What is the atomic electron affinity of xenon (Xe)? It is zero or negative, since the atom doesn't bind an extra electron. Cesium (Cs) has an atomic electron affinity of 0.47 eV. For barium (Ba), the atomic electron affinity is 0.14 eV. The atomic electron affinity of lanthanum (La) is 0.56 eV. Cerium (Ce) has an atomic electron affinity of 0.60 eV. For praseodymium (Pr), the atomic electron affinity is 0.11 eV.